Simulation summary

According to r2SCAN-L, Sn substituting for Ga (site 5 of 6) in Ga6N4PAs (space group P3m1) (1 in 18) (remark: doubtful: it includes the strain energy of another functional's geometry) has a substitutional energy of 1.62 eV.
At the r2SCAN meta-GGA level, TiAl3-type VPd3 shows a bulk modulus B of 185 GPa. In the lab, VPd3 (alloy, Fm-3m) shows a bulk modulus of 179.7 GPa (ultrasonic sound velocities at 10 MHz).